## K2PbSnAs2 in P3m1, (11-20) surface, 10.5 Å film
hybrid DFT (HSE06) results
calculated direct gap Eg,dir: 0.864 eV

## Cl2Cs2F4Pt in I4/mmm, tetragonal, +2% [001] uniaxial strain
DFT (r2SCAN) results
calculated direct gap Eg,dir: 2.409 eV

## PbMg3SeTe3 in Pmm2
PBEsol+D3(BJ) results
calculated direct gap Eg,dir: 1.857 eV

## Ge2MgO5 in P-1, triclinic
hybrid DFT (HSE06) results
calculated direct gap Eg,dir: 4.709 eV

## rock-salt yttrium nitride in Fm-3m, cubic, +1.5% [001] uniaxial strain
QSGW results
calculated direct gap Eg,dir: 1.857 eV
experiment: unstrained YN (Fm-3m): smallest direct gap = 1.45 eV (powder, optical absorption edge)

## ordered Sn0.25Ge0.125Si0.625 in R3m, rhombohedral
hybrid DFT (HSE06) results
calculated direct gap Eg,dir: 0.752 eV

## scandium oxyfluoride (ScOF) in R-3m, rhombohedral
DFT (LDA) results
calculated direct gap Eg,dir: 4.414 eV

## beta-magnesium silicide, -3.6% [001] uniaxial strain
hybrid DFT (HSE06) results
calculated direct gap Eg,dir: 2.533 eV
elastic strain energy: 10.64 meV/atom
uniaxial stress σ (positive in tension): -4.513 GPa
experiment: unstrained Mg2Si (Fm-3m): smallest direct gap = 2.17 eV (roughly, at 77 K, by reflectivity)